{"formula": "Mg14TiZn", "sg": "P-6m2, no. 187", "xc": "DFT (r2SCAN)", "electron population outside the atomic regions per formula unit": 0.35}
{"formula": "La2BeSb4", "sg": "P-4m2", "xc": "r²SCAN+rVV10", "modulus of the beryllium nuclear quadrupole coupling e²Qq/h [MHz]": 0.155, "maximum beryllium nuclear quadrupole resonance (NQR) frequency [MHz]": 0.078}
{"formula": "Sr2Rh", "sg": "Fm-3m, no. 225", "case": "(110)-oriented surface, Sr2Rh termination above Sr2Rh", "xc": "DFT (r2SCAN)", "isotropic surface stress f (tensile positive) [N/m]": 0.6}
{"formula": "CsUZrTe5", "sg": "Pmma, no. 51", "case": "(011)-oriented surface, Te termination above U", "xc": "r²SCAN+rVV10", "surface energy γ [J/m2]": 0.44}
{"formula": "ScNiB4", "sg": "Pbam, no. 55", "case": "(010)-oriented surface, B termination above B and Sc", "xc": "DFT (r2SCAN)", "isotropic surface stress f (tensile positive) [N/m]": 2.0}
{"formula": "BaPt2S4", "sg": "P21/m, no. 11", "xc": "DFT (r2SCAN)", "specific isochoric heat capacity c_v at T = 298 K [J g⁻¹ K⁻¹]": 0.239}
{"formula": "gamma-tellurium(IV) oxide", "sg": "P212121, no. 19", "case": "tellurium vacancy (V_Te)", "xc": "r²SCAN with HSE06 band edges", "donor level (+1/0) below E_c [eV]": 3.53, "transition level (0/-4) above E_v [eV]": 1.74, "transition level (0/-4) below E_c [eV]": 2.51}
{"formula": "VCrAl", "sg": "I4mm, no. 107", "xc": "DFT (r2SCAN)", "linear pressure coefficient of E_g [meV/GPa]": -16.0, "calculated derivative of the band gap with respect to ln V [eV]": 1.92, "calculated volume deformation potential of the minimum direct band gap [eV]": 2.24, "logarithmic volume derivative of the magnetic moment": 1.86, "bulk modulus of elasticity [GPa]": 120}
{"formula": "CsRb3Pb2Sb4", "sg": "Amm2", "case": "on the lattice of CsRb3Pt2Sb4", "xc": "DFT-PBEsol", "remark": "doubtful", "density of states within about 0.2 eV of the Fermi energy [states/eV per atom]": 0.757}
{"formula": "PtSbSiS4Br3", "sg": "P-1", "xc": "r²SCAN+rVV10", "net magnetic moment μ [Bohr magnetons per atom]": 0.00}
{"formula": "Al2Se3 (dialuminum triselenide)", "sg": "Cc, no. 9", "case": "antisite selenium on the aluminum sublattice (Se_Al), site 4a: 0.03 0.25 0.5", "xc": "r²SCAN+rVV10 with HSE06 band edges", "number of unpaired electrons per defect of charge +3": 0.00, "number of unpaired electrons per defect of charge +1": 0.00, "number of unpaired electrons per defect of charge 0": 1, "number of unpaired electrons per defect of charge -1": 0.00, "number of unpaired electrons per defect of charge -2": 1, "number of unpaired electrons per defect of charge -3": 0.00}
{"formula": "RuAl on β-Ga2O3(001)", "xc": "r²SCAN with HSE06 band edges", "remark": "this method failed its lab check", "barrier height Φ_Bn [eV]": -0.07, "barrier height Φ_Bp [eV]": 4.26}
{"formula": "In3AsTe3", "sg": "Cm, no. 8", "case": "p-type carriers", "xc": "r²SCAN with spin–orbit coupling", "remark": "The undoped crystal's own electrons and holes change the coefficient by 10 μV/K or more up to 10¹⁸ per cm³ at 300 K, up to 10¹⁹ at 600 K and up to 10²⁰ at 900 K, and the second set's often at heavier doping and lower temperature too. Those values, of which some even have their sign reversed, hang on the gap, and on giving electrons and holes the same relaxation time. r2SCAN usually makes a gap too narrow. HSE06 gives these bands a gap of 0.37 eV", "(S²σ/τ)_max at T = 300 K [×10¹⁰ W/(m K² s)]": 7.7, "(S²σ/τ)_max at T = 600 K [×10¹⁰ W/(m K² s)]": 17, "(S²σ/τ)_max at T = 900 K [×10¹⁰ W/(m K² s)]": 22}
{"formula": "Cd6S5Se", "sg": "C222, no. 21", "xc": "DFT (r2SCAN)", "electron effective mass m* [m₀]": 0.14}
{"formula": "TiNBr (titanium nitride bromide)", "sg": "R-3m, no. 166", "case": "-0.75% (0001) biaxial strain", "xc": "r²SCAN+D3(BJ)", "volume per atom [Å^3/atom]": 15.9, "lab value": "unstrained TiNBr (Pmmn): volume = 18.26 Å³/atom (diffraction)"}
{"formula": "In3Se4", "sg": "R-3m, no. 166", "xc": "DFT (r2SCAN)", "resistivity ρ_a at T = 300 K [micro-ohm cm]": 71, "ρ_c(300 K) [micro-ohm cm]": 520}
{"formula": "CuSc6Se5", "sg": "C2/m, no. 12", "xc": "DFT (r2SCAN)", "reflectance at 450 nm [%]": 29, "reflectance at 550 nm [%]": 30, "reflectance at 633 nm [%]": 38, "reflectance at 650 nm [%]": 40}
{"formula": "YCu4In", "sg": "F-43m, no. 216", "case": "neutral indium vacancy (V_In), under indium-rich conditions", "xc": "DFT (r2SCAN)", "formation energy of the unrelaxed defect [eV]": 2.77}
{"formula": "Zr3CuAu2Ga3Sn3", "sg": "P-1, no. 2", "xc": "DFT (r2SCAN)", "remark": "without LO-TO splitting", "top zone-centre optical mode [cm⁻¹]": 223}
{"formula": "CaMgPH", "sg": "R-3m, no. 166", "xc": "MACE-MPA-0+D3(BJ) (machine-learned potential)", "volume per atom [Å^3/atom]": 17.7}
{"formula": "CsK2At3", "sg": "P-3m1, no. 164", "xc": "DFT-PBEsol", "calculated energy band gap [eV]": 2.95}
{"formula": "NbMnB4", "sg": "P6/mmm, no. 191", "xc": "r²SCAN with spin–orbit coupling", "μ_orb of Nb (spins ∥ c) [Bohr magnetons]": -0.003, "local orbital moment on Nb for spin quantisation along the a axis [Bohr magnetons]": 0.000}
{"formula": "ScRh4CuIn2", "sg": "P4/mmm, no. 123", "xc": "DFT (r2SCAN)", "partial DOS of Sc 3d states at E_F per eV and Sc atom": 0.18, "partial DOS of Rh 4d states at E_F per eV and Rh atom": 0.57, "partial DOS of Cu 3d states at E_F per eV and Cu atom": 0.25, "partial DOS of In 5s states at E_F per eV and In atom": 0.025, "partial DOS of In 5p states at E_F per eV and In atom": 0.16}
{"formula": "C9H11Cl2NO2", "sg": "C2/m, no. 12", "xc": "r²SCAN+rVV10", "hole mass 2° off [101] [m₀]": 10, "effective mass of holes at 21° to the c-axis [m₀]": 28, "m_h* along b [m₀]": 42}
{"formula": "Rb2NaAsF6", "sg": "Fm-3m", "xc": "hybrid DFT (HSE06)", "calculated minimum direct band gap [eV]": 6.082}
{"formula": "quaternary Heusler MnCoRhSn", "sg": "F-43m", "xc": "DFT (r2SCAN)", "bulk modulus B_0 [GPa]": 168}
{"formula": "LiMoS2", "sg": "P-1", "case": "holes", "xc": "HSE06 with spin–orbit coupling", "Seebeck coefficient (1e+18 cm⁻³ doping, 300 K) [μV/K]": 719, "Seebeck coefficient (1e+19 cm⁻³ doping, 300 K) [μV/K]": 521, "Seebeck coefficient (1e+20 cm⁻³ doping, 300 K) [μV/K]": 325, "Seebeck coefficient (1e+21 cm⁻³ doping, 300 K) [μV/K]": 139}
{"formula": "SnZnHg2S4", "sg": "P-42m, no. 111", "xc": "HISS+SOC", "remark": "doubtful: the cell and its end members may not have kept one structure", "alloy formation enthalpy from the P-43m parent compounds SnHg3S4 and SnZn3S4 [meV/atom]": -5.096}
{"formula": "Li4OsH6", "sg": "R-3c, no. 167", "xc": "DFT (r2SCAN)", "enthalpy of formation [eV atom⁻¹]": -0.47}
{"formula": "K8PuO6", "sg": "R-3, no. 148", "xc": "r²SCAN+rVV10", "K 3p PDOS per atom integrated over occupied states": 5.9, "potassium 3p band centre (filled states only, Fermi level at zero) [eV]": -15.01, "Pu 6d PDOS per atom integrated over occupied states": 1.6, "plutonium 6d band centre (filled states only, Fermi level at zero) [eV]": -4.20, "Pu 5f PDOS per atom integrated over occupied states": 4.7, "plutonium 5f band centre (filled states only, Fermi level at zero) [eV]": -2.82}
{"formula": "GeO2 (germanium oxide)", "sg": "Pna21, no. 33", "case": "for T = 600 K", "xc": "DFT (r2SCAN)", "3rd-order/2nd-order force ratio in percent for thermal displacements with classical statistics": 21, "percent of heat-carrying phonon scattering due to four-phonon processes": 52, "Wigner coherence term as a percentage of total κ_L": 18}
{"formula": "Sc2Zr2O7", "sg": "C2/m, no. 12", "xc": "DFT (r2SCAN)", "theoretical density [g/cm³]": 3.96, "formation energy with respect to competing phases [meV/atom]": 178, "cohesive energy (E_coh) [eV atom⁻¹]": 7.19}